crystal  symmetry  system  measured  theory  remark  result
SnSe2(0001) (P-3m1)/PbSe(111) (Fm-3m) heterojunction  -  -  -  r2SCAN+rVV10 with HSE06 band edges  -  valence-band edge of SnSe2 above that of PbSe -1.28 eV; conduction-band edge of SnSe2 above that of PbSe -0.327 eV
MnBe2BaF8  C2/m  -  -  r2SCAN+U  -  electron DOS mass mde 0.38 m₀; conduction band effective density of states Nc at 300 K 5.8e+18 per cm³; energy separation to the next conduction band of the same spin 1.58 eV; exchange splitting between the conduction band minima of the two spin channels 0.19 eV; hole mass 38 m₀; hole density-of-states effective mass 18 m₀
Cd3Se2S  Cc  -  -  r2SCAN  -  bulk modulus 54 GPa
ScAgS2  P-3m1  Mn-for-Sc substitution  -  r2SCAN with HSE06 band edges  -  number of unpaired electrons in the +1 charge state 3; number of unpaired electrons in the 0 charge state 4; number of unpaired electrons in the -1 charge state 5
LaMgGeF  P4/nmm  -  -  r2SCAN  -  distance to the convex hull 4 meV atom⁻¹; cohesive energy per atom 4.57 eV/atom; theoretical density 5.26 g/cm^3
K2FeC4O4  Fddd  -  -  r2SCAN  -  elastic tensor component C11 45.5 GPa; elastic tensor component C12 22.2 GPa; elastic tensor component C13 20.6 GPa; elastic tensor component C22 29.3 GPa; elastic tensor component C23 15.8 GPa; elastic tensor component C33 27.5 GPa
Ca3WO6(001) (P21/c)/HfO2(001) (P42/nmc) heterojunction  -  -  -  r2SCAN+rVV10 with HSE06 band edges  -  valence-band edge of Ca3WO6 above that of HfO2 0.482 eV; conduction-band edge of Ca3WO6 above that of HfO2 -1.20 eV
Rb2PoSe4  C2/m  -  -  r2SCAN+rVV10  -  upper limit of the phonon spectrum 255 cm^-1; arithmetic mean of the phonon frequencies 101 cm^-1; first-moment Debye temperature 194 K; width of the largest phonon bandgap 93 cm^-1; zero-point energy (ZPE) 18.8 meV atom⁻¹; specific heat at constant volume at 298 K 0.245 J g⁻¹ K⁻¹
CdBaSbF  P4/nmm  -  -  r2SCAN + spin-orbit coupling  -  valence-band spin splitting 0.00 meV; spin-splitting parameter α of the valence band 0.00 eV Å; spin splitting of the conduction band 0.00 meV; conduction-band spin-splitting coefficient α 0.00 eV Å
In3Y2LaTe6  C2/m  -  -  r2SCAN + spin-orbit coupling  The undoped crystal's own electrons and holes change the coefficient by 10 μV/K or more up to 10¹⁸ per cm³ at 300 K, up to 10¹⁹ at 600 K and up to 10¹⁹ at 900 K, and the second set's often at heavier doping and lower temperature too. Those values hang on the gap, and on giving electrons and holes the same relaxation time. r2SCAN usually makes a gap too narrow. HSE06 gives these bands a gap of 0.28 eV  S (undoped, third-best conducting axis, 300 K) 73 μV/K; S (undoped, third-best conducting axis, 600 K) 10 μV/K; S (undoped, third-best conducting axis, 900 K) 156 μV/K
NbTiSe4  C2/m  -  -  r2SCAN+rVV10  -  interband contribution to ε2 at 3 eV 6.5; interband contribution to ε2 at 5 eV 11
KCe(CO3)(PO4)  P21  -  -  HSE06  -  calculated smallest valence-to-conduction band separation at the same k-point 2.84 eV; calculated band gap in the presence of spin-orbit coupling 2.72 eV
YNiIn  P63/mmc  -  -  LDA  -  calculated band-gap energy 0.00 eV
Sn2ZnCdAs4  I-4  -  -  r2SCAN+rVV10  -  rigidity modulus 29.9 GPa; modulus of elasticity in tension 77.2 GPa; Poisson ratio (ν) 0.29; theoretical density 5.61 g/cm^3; K 61.0 GPa; A^U 0.68
IrLaO3  Pnma  -  -  HSE06  -  calculated smallest valence-to-conduction band separation at the same k-point 2.30 eV; calculated band gap in the presence of spin-orbit coupling 2.16 eV; calculated min. direct gap (incl. SOC) 2.16 eV
Ga2Hg2Sr  P4/nmm  -  -  PET-OMat-S (machine-learned potential)  -  cell volume per atom 25.1 Å³ per atom
Pt2IrSc4  R-3m  -  -  r2SCAN  -  bulk modulus 126 GPa
Gd3Y13O24  P1  -  -  r2SCAN and HSE06  -  largest thickness-shear coupling k² 0.0 %; maximum e31,f of a clamped film 0.01 C/m2; maximum thin-film energy harvesting figure of merit 0 GPa
SrCr2P4O14  P-1  -  -  r2SCAN+U  -  asymptotic Curie temperature 1.5 K
C9H15NO2  P1  -  -  r2SCAN+rVV10  -  rigidity modulus 4.7 GPa; modulus of elasticity in tension 12.4 GPa; Poisson ratio (ν) 0.33; theoretical density 1.27 g/cm^3; K 11.5 GPa; A^U 3.3
Y8C3OS4  R-3m  -  -  r2SCAN  -  calculated band-gap energy 0.00 eV
CrHo2S4  Pca21  -  -  r2SCAN  -  cell volume per atom 21.0 Å³ per atom
Sn3Zr5C (10-10)  P63/mcm  -  -  r2SCAN  -  r²SCAN ΔE_ads(C) 1.95 eV
Sm(HSeO3)(SeO3)·2H2O  P212121  -  -  r2SCAN+rVV10  -  effective mass of holes in the a direction 4.6 m₀; hole eff. mass (c direction) 19 m₀; b-axis hole effective mass 27 m₀
Zr3RuO  Cmcm  (010) surface, ending in half a plane of O over Zr  -  r2SCAN  -  WF 3.68 eV
Rb2ZrI6O18  R-3  -  -  HSE06  -  optical permittivity ε_opt 3.53; optical refractive index 1.88; Δn 0.020; reflectance in the transparent region below the gap 0.093; αel 49.4 Å³ per formula unit
ZrCo2Ge2  I4/mmm  -  -  AM05  doubtful: it includes the strain energy of another functional's geometry  heat of formation -0.57 eV/atom
N  P63/mmc  at 1.5 GPa  N2 (Pa-3): optical gap 8.5 eV (film, 6 K, VUV absorption)  AK13  -  calculated band-gap energy 7.70 eV
VMg2CaF8  Cmmm  -  -  r2SCAN+U  -  me* along c 0.55 m₀; electron effective mass along a 0.56 m₀; electron effective mass me* along the b direction 0.57 m₀
Re2B  C2/m  -  -  r2SCAN  -  net spin moment 0.00 μB/atom
wolframite-type GaTaO4  P2/c  -  -  PBEsol  -  median energy of optical excitations 7.678 eV
In4NP2Bi  Pmm2  -  -  HSE06  doubtful: differences from other cells or methods may come from unequal k-meshes, smearings or other settings; without LO-TO splitting  maximum zone-center phonon frequency (no LO-TO splitting) 400 cm^-1